Within DFT-r2SCAN, the (10-1) surface of Li4Mn3Cr(PO4)4 (Pm) is found to have a surface energy per unit area of 0.66 J/m^2.
Within r²SCAN+rVV10, (CH3NH3)2AgRuCl6 (P-1) is found to have a ΔE to next VB (same spin) of 0.05 eV.
Y5BiSe4 (C2/m) was studied in r²SCAN+rVV10, where its bulk modulus equals 79 GPa.
In the lab, NiGa2S4 (P-3m1) shows a smallest direct gap of 1.71 eV (0 K, direct absorption edge against temperature). NiGa2S4 (C2) was studied in DFT-HSE06, where its calculated lowest direct bandgap equals 2.43 eV.
Within DFT-r2SCAN, the LiHg3 (10-11) surface (P63/mmc) (top layer LiHg, then 2 Hg) is found to have a surface energy per unit area of 0.45 J/m^2.
Within r²SCAN+rVV10, HfNbPtS6 (P3m1) is found to have a ρ of 5.978 g/cc, an average nearest-neighbor distance ⟨dNN⟩ of 2.469 angstrom, a cell length a of 3.519 angstrom, a lattice parameter c of 17.06 angstrom and an avg. NN distance at the Nb site (6 neighbors) of 2.505 angstrom.
Mg2FePt9 (P4/mmm) was studied in DFT-r2SCAN, where its largest sphere-integrated spin magnetisation equals 3.55 μB.
Within DFT-r2SCAN, NbCrMnGa (F-43m) is found to have a logarithmic derivative of the magnetic moment with respect to volume of 1.01 and an inverse volume compressibility of 176 GPa.
Within r²SCAN+rVV10, C13H16ClN3O2S (P-1) is found to have a N 2p electron count per atom (filled states) of 3.5, an occupied N 2p band center relative to the valence band maximum of -5.66 eV, a S 3p electron count per atom (filled states) of 4.4, an occupied S 3p band center relative to the valence band maximum of -1.39 eV, a Cl 3p electron count per atom (filled states) of 5.1 and an occupied Cl 3p band center relative to the valence band maximum of -3.62 eV.
Within M06-SX, Mg2CdZnO4 (P-4m2) is found to have a calculated minimum direct band gap of 3.185 eV.
Within SOGGA, the perovskite MnTiO3 (100) surface (10.6 Å thick film) (remark: not the ground state) is found to have a net magnetic moment μ of 1.00 μ_B/atom.
Within r²SCAN+rVV10, Ba2InTiTe5 (Cmc21) is found to have an occupied Ti 3d band center relative to the valence band maximum of -1.48 eV, a Te 5s electron count per atom (filled states) of 1.8, an occupied Te 5s band center relative to the valence band maximum of -10.74 eV, a Te 5p electron count per atom (filled states) of 4.9 and an occupied Te 5p band center relative to the valence band maximum of -2.28 eV.